Computed values

PBEsol run on Li2TeO3 in P321, trigonal finished: electron effective mass = 1.30 m_0
r²SCAN run on U2Pd2In in P4/mbm (remark: metallic, and in good metals electrons carry most of the heat) finished: bulk modulus divided by modulus of rigidity = 2.79, longitudinal elastic wave velocity (vl) = 3.40 km s⁻¹, transverse wave speed cT = 1.67 km s⁻¹, vm = 1.88 km s⁻¹, θ_Debye = 197 K, κph,min = 0.47 W/mK
MACE-MPA-0 (machine-learned potential) run on Ba2BiPbS6 in P4/mmm, tetragonal finished: ΔHf = -0.78 eV per atom
MGGAC run on Ba2Mg2AsSbF2 in P4mm (remark: doubtful) finished: mh* (harmonic average over directions) = 0.600 m_0
HSE06 + SOC run on CaCd2Sb2 in P-3m1, trigonal, electron carriers finished: Seebeck coefficient at 300 K and a carrier concentration of 1e+18 cm⁻³ = -411 μV K⁻¹, Seebeck coefficient at 300 K and a carrier concentration of 1e+19 cm⁻³ = -238 μV K⁻¹, Seebeck coefficient at 300 K and a carrier concentration of 1e+20 cm⁻³ = -113 μV K⁻¹, Seebeck coefficient at 300 K and a carrier concentration of 1e+21 cm⁻³ = -28 μV K⁻¹
HSE06 run on TlCa2MnCl8 in P2/m, monoclinic finished: computed band gap = 0.72 eV
SevenNet-0 (machine-learned potential) run on Ti5Pd3 in P4/mmm (remark: doubtful: it relaxed to a cell whose proportions differ from the given one's by over 8%) finished: volume = 16.1 A^3/atom
vdW-DF-C09 run on HgAg2SiS4 in I-42m, tetragonal finished: mh* (harmonic average over directions) = 1.120 m_0
HSE06 run on Fr2BrCl in R-3m, rhombohedral finished: computed band gap = 5.20 eV
HSE03 run on PdCu5 in Cmmm finished: DOS near EF (about ±0.4 eV) = 0.233 states/eV per atom
r2SCAN+rVV10 run on Na3LiNp2Se6 in C2/m, monoclinic finished: ΔHf = -1.55 eV per atom
PET-OMat-S (machine-learned potential) run on ZnSnTe2 in P-3m1, trigonal, superlattice, 3/3 stacking finished: volume = 28.3 A^3/atom
r2SCAN+D3(BJ) run on Rb2WO2F4 in C2/m, monoclinic finished: softest optical mode frequency at q = 0 (negative if unstable) = 63.69 cm^-1, average high-frequency dielectric constant = 2.549, long-wavelength refractive index n∞ averaged over polarisation directions = 1.596
PET-OMAD-S (machine-learned potential) run on Hf3AlN2 in Immm finished: softest optical mode frequency at q = 0 (negative if unstable) = -54.69 cm^-1
r2SCAN+U run on Mn2FeO5 in Cmcm, orthorhombic finished: 3d orbital population per Mn atom (occupied states) = 4.8, centroid of the occupied Mn 3d PDOS (EF = 0) = -4.90 eV, 3d orbital population per Fe atom (occupied states) = 5.7, centroid of the occupied Fe 3d PDOS (EF = 0) = -6.88 eV, 2p orbital population per O atom (occupied states) = 5.0, centroid of the occupied O 2p PDOS (EF = 0) = -4.48 eV
r2SCAN+rVV10 with HSE06 band edges run on cubic CsPbBr3(100)/cubic GaAs(100), lattice match 2 finished: valence-band offset (CsPbBr3 minus GaAs) = -0.345 eV, conduction-band offset (CsPbBr3 minus GaAs) = -0.629 eV
r²SCAN run on Sc2Nb2C3 in C2/m, monoclinic finished: unscreened free-electron (Drude) plasma energy = 3.44 eV, smallest principal value of unscreened ħω_p = 2.51 eV, lowest-energy plasmon = 18.28 eV, solar absorptance αs (opaque) = 52 %, daylight transmittance of a 10 nm film = 34 %, spectral extent of optical hyperbolicity = 0.00 eV
r²SCAN run on Rb2TlGaSe6 in Cm finished: volume = 30.7 A^3/atom
r²SCAN run on CuAsO3 in R-3, (2-1-19) surface, ending in O over Cu2As2O4 finished: γ_surf = 0.22 J m⁻²
r2SCAN + SOC run on Sr3Mo2N6 in Imm2, electrons finished: Seebeck coefficient at 900 K and a carrier concentration of 1e+18 cm⁻³ = -646 μV K⁻¹, Seebeck coefficient at 900 K and a carrier concentration of 1e+19 cm⁻³ = -449 μV K⁻¹, Seebeck coefficient at 900 K and a carrier concentration of 1e+20 cm⁻³ = -255 μV K⁻¹, Seebeck coefficient at 900 K and a carrier concentration of 1e+21 cm⁻³ = -86 μV K⁻¹
r²SCAN run on K2GdIrO6 in Fm-3m, cubic finished: perceptual lightness L* = 68, a* value = -10, CIELAB b* = 5, chroma in the CIE L*a*b* colour space = 11
r2SCAN + SOC run on CuP4N7 in Pmn2_1, orthorhombic, electron carriers finished: largest ratio of power factor to scattering time at 300 K = 24 ×10¹⁰ W/(m K² s), largest ratio of power factor to scattering time at 600 K = 42 ×10¹⁰ W/(m K² s), largest ratio of power factor to scattering time at 900 K = 48 ×10¹⁰ W/(m K² s)
r²SCAN run on YRhGa6 in P4/mmm finished: real part of the dielectric constant at a wavelength of 633 nm = -0.88, ε2 at 633 nm = 25
r²SCAN run on BaZrO3 in Imma, orthorhombic finished: modulus of elasticity in shear = 95.3 GPa, E-modulus = 237 GPa, Poisson ratio (ν) = 0.25, mass density = 6.18 g/cm^3, bulk modulus (K) = 156 GPa, universal anisotropy factor AU = 0.04 [expt.: BaZrO3 (Pm-3m): shear modulus 103 GPa, Young's modulus 243 GPa, Poisson's ratio 0.237 (polycrystal, 96% dense, 298 K); BaZrO3 (perovskite type, Pm-3m): density 6.232 g/cm³ (X-ray cell volume)]